Simulation summary

Compound	Symmetry	System	Functional	Remark	Result	observed
TiHg	-	(101) film, about 14 Å thick, with Cd for the outermost Hg	GGA-PBEsol	doubtful	net spin moment 0.2 μ_B/atom	-
orthorhombic VIr5	Cmmm	-	HSE	-	computed bandgap energy 0.0 eV	-
La4Sn2O	I4/mmm	119Sn Mössbauer spectrum	r²SCAN	-	δIS (Sn, rel. to CaSnO3 or SnO2) 1.83 mm/s; Mössbauer quadrupole splitting of tin 0.33 mm/s; electric field gradient Vzz at Sn -3.93 ×10²¹ V/m²; EFG asymmetry (Sn) 0.00	-
CaNiSi2O6 clinopyroxene	-	-	r²SCAN	-	volume 11 Å^3/atom	volume 10.89 Å³/atom (diffraction)
triclinic SrGa2(P2O7)2	P-1	-	r²SCAN	-	average second-order on-site IFC of Sr atoms 93 N/m; average second-order on-site IFC of Ga atoms 291 N/m; average second-order on-site IFC of P atoms 1034 N/m; average second-order on-site IFC of O atoms 379 N/m	-
orthorhombic CaAcAsH2	Cmcm	-	HSE	-	computed bandgap energy 0.9 eV	-
triclinic KNaMnSi4O10	P-1	-	r²SCAN+U	-	largest local spin moment inside an integration sphere 4.16 μ_B	-
orthorhombic Hf3TaC4	Pmmm	-	DFT-LDA	-	computed bandgap energy 0.0 eV	-